First-principles data

Ga$_{8}$SbAs$_{7}$ (F$\bar{4}$3m, #216) | DFT-r2SCAN | V(300 K) 23.66 Å³/atom | ρ(300 K) 5.28 g/cc | static bulk modulus B$_{0}$ 69 GPa | incompressibility at 0 K 68 GPa | incompressibility at room temperature 67 GPa | heat capacity C$_{p}$ at room temperature 374 J/(mol K)
Ba2MgGe2O7 (P-421m) | DFT-r2SCAN | V(300 K) 16.49 Å³/atom | ρ(300 K) 4.67 g/cc | static bulk modulus B$_{0}$ 81 GPa | incompressibility at 0 K 79 GPa | incompressibility at room temperature 78 GPa | heat capacity C$_{p}$ at room temperature 233 J/(mol K)
MgCu$_{2}$GeSe$_{4}$ (I$\bar{4}$2m, #121) | DFT-r2SCAN | V(300 K) 22.84 Å³/atom | ρ(300 K) 4.91 g/cc | static bulk modulus B$_{0}$ 63 GPa | incompressibility at 0 K 62 GPa | incompressibility at room temperature 61 GPa | heat capacity C$_{p}$ at room temperature 189.6 J/(mol K)
black ZnP$_{2}$ | DFT-r2SCAN | V(300 K) 19.80 Å³/atom | ρ(300 K) 3.56 g/cc | static bulk modulus B$_{0}$ 76 GPa | incompressibility at 0 K 74 GPa | incompressibility at room temperature 73 GPa | heat capacity C$_{p}$ at room temperature 64.5 J/(mol K); vs expt.: density = 3.55 g/cm³ (β, monoclinic), bulk modulus = 64.5 GPa (single crystal, ultrasonic velocities); ZnP2 (P43212): volume = 19.82 Å³/atom (diffraction); ZnP2 (phase not stated): heat capacity = 73.2 J/(mol K) (298 K)